Ga₃AlN₃Sb (space group Cm) (-2.4% biaxial strain parallel to (001)) was studied in DFT-PBEsol, where its density of states within about 0.2 eV of the Fermi level equals 0.069 states/eV per atom, its energy relative to the unstrained cell equals 8.563 meV/atom and its mean in-plane stress, positive in tension equals -4.012 GPa.
TiAu₄ (space group I4/m) (uniaxial strain ∥ [110]: -1.5%) was studied in DFT (r2SCAN) (remark: doubtful: the average over energy may be far from the value at the Fermi level itself, and can even change the other way), where its density of states within about 0.2 eV of the Fermi level equals 0.642 states/eV per atom.
Within DFT (r2SCAN), the (010) surface plane of Pd₆ZnIn₅ (space group C2/m) (t_film = 20.5 Å) is found to have a density of states within about 0.2 eV of the Fermi level of 0.354 states/eV per atom.
Mn₃Ga (space group P6₃/mmc) was studied in WC (remark: not the ground state), where its density of states within about 0.2 eV of the Fermi level equals 1.492 states/eV per atom, its spin polarisation near the Fermi level equals 63.45 % and its largest spin moment on one atom equals 1.085 μB. In the lab, Mn3Ga (I4/mmm) shows an ordered moment of 2 μB (powder, for Mn, neutron diffraction).
Within DFT-PBEsol, YPt₂Zn (space group I4/mmm) is found to have a density of states within about 0.2 eV of the Fermi level of 0.335 states/eV per atom, a mean Fermi velocity of 6.894 10⁵ m/s, a shear modulus (Hill average) of 40.47 GPa, a Young's modulus (Hill average) of 111.4 GPa, an elastic constant C11 of 168.4 GPa and an elastic constant C12 of 138.8 GPa.
Within DFT-PBEsol, the (100) surface plane of TiMo (space group Pmmn) (t_film = 6.6 Å) is found to have a density of states within about 0.2 eV of the Fermi level of 1.475 states/eV per atom.
YFeIrSi₂ (space group I4̄m2) (+1% biaxial strain parallel to (001)) was studied in DFT (r2SCAN), where its density of states within about 0.2 eV of the Fermi level equals 0.393 states/eV per atom, its energy relative to the unstrained cell equals 3.289 meV/atom and its mean in-plane stress, positive in tension equals 3.378 GPa.
Within DFT (LDA), ZnSnBi₂ (space group I4̄2d) (uniaxial strain ∥ [001]: +1.5%) is found to have a density of states within about 0.2 eV of the Fermi level of 0.119 states/eV per atom, an energy relative to the unstrained cell of 0.855 meV/atom and a uniaxial stress, positive in tension of 0.574 GPa.
Within BEEF-vdW, Ti₆CSb₂ (space group Fm3̄m) is found to have a density of states within about 0.2 eV of the Fermi level of 0.983 states/eV per atom.
CaLa₂Zn (space group P4/mmm) (-1.6% biaxial strain parallel to (100)) was studied in DFT (r2SCAN), where its density of states within about 0.2 eV of the Fermi level equals 1.047 states/eV per atom, its energy relative to the unstrained cell equals 1.920 meV/atom and its mean in-plane stress, positive in tension equals -0.603 GPa.
YNi₂Ge (space group P6₃/mmc) was studied in LAK, where its density of states within about 0.2 eV of the Fermi level equals 0.593 states/eV per atom.
Within DFT (LDA), TaNi (space group P4/nmm) is found to have a density of states within about 0.2 eV of the Fermi level of 0.545 states/eV per atom and a mean Fermi velocity of 4.372 10⁵ m/s.